Simulation summary

the Ba-Cr-Fe compound BaCr5Fe3 [C2/m] was studied in r²SCAN, where its magnetic moment equals 0.00 Bohr magnetons per atom.
the Re-Ir-Pt compound Re6IrPt [P-6m2] was studied in r²SCAN, where its magnetic moment equals 0.00 Bohr magnetons per atom.
the Fe-Tl compound FeTl3 [P42/mnm] was studied in BEEF-vdW, where its magnetic moment equals 0.62 Bohr magnetons per atom.
VSbO5 [C2/c] was studied in r2SCAN+U, where its magnetic moment equals 0.00 Bohr magnetons per atom.
the aluminum zirconium nitride AlZr3N5 [Amm2] was studied in r²SCAN, where its magnetic moment equals 0.00 Bohr magnetons per atom.
Within r²SCAN, NbFeCoIr [Pmmm] is found to have a magnetic moment of 0.69 Bohr magnetons per atom.
Within r²SCAN, the Ti-V-Ir compound Ti6VIr5 [Immm] is found to have a magnetic moment of 0.00 Bohr magnetons per atom.
UPSe [P4/nmm] (+2.4% uniaxial strain along [001], other dimensions held) was studied in rMS-RPBEl, where its magnetic moment equals 0.74 Bohr magnetons per atom. Measurements on unstrained UPSe (I4/mmm) find a saturation moment per atom of 0.3433 μB (5 K, spontaneous moment from easy-axis magnetisation).
Within HSE, MgSi8C8 [R-3m] is found to have a magnetic moment of 0.00 Bohr magnetons per atom.
the titanium nickel oxide TiNiO3 [R3c] was studied in r²SCAN (remark: not the ground state), where its magnetic moment equals 0.40 Bohr magnetons per atom. In the lab, TiNiO3 (R-3) shows a saturation moment per atom of 0.446 μB (in a saturating field, 1.5 K, pulsed-field magnetisation).
Within r²SCAN, the Co-Pt compound CoPt2 [P-3m1] is found to have a magnetic moment of 0.00 Bohr magnetons per atom.
Within r²SCAN, the Cr-Ni-Ir compound CrNi5Ir2 [Pbam] is found to have a magnetic moment of 0.43 Bohr magnetons per atom.
the Ni-In compound Ni3In [P63/mmc] (-2.4% uniaxial strain along [0001], other dimensions held) was studied in HSEsol, where its magnetic moment equals 0.39 Bohr magnetons per atom.
Ra2Ge [Fm-3m] was studied in r²SCAN, where its magnetic moment equals 0.00 Bohr magnetons per atom.
MgCoTiP3O12 [R3c] was studied in r2SCAN+U, where its magnetic moment equals 0.00 Bohr magnetons per atom.
the barium yttrium indium silicide BaY3InSi2 [Pnma] was studied in r²SCAN (remark: the magnetic order is undecided), where its magnetic moment equals 0.13 Bohr magnetons per atom.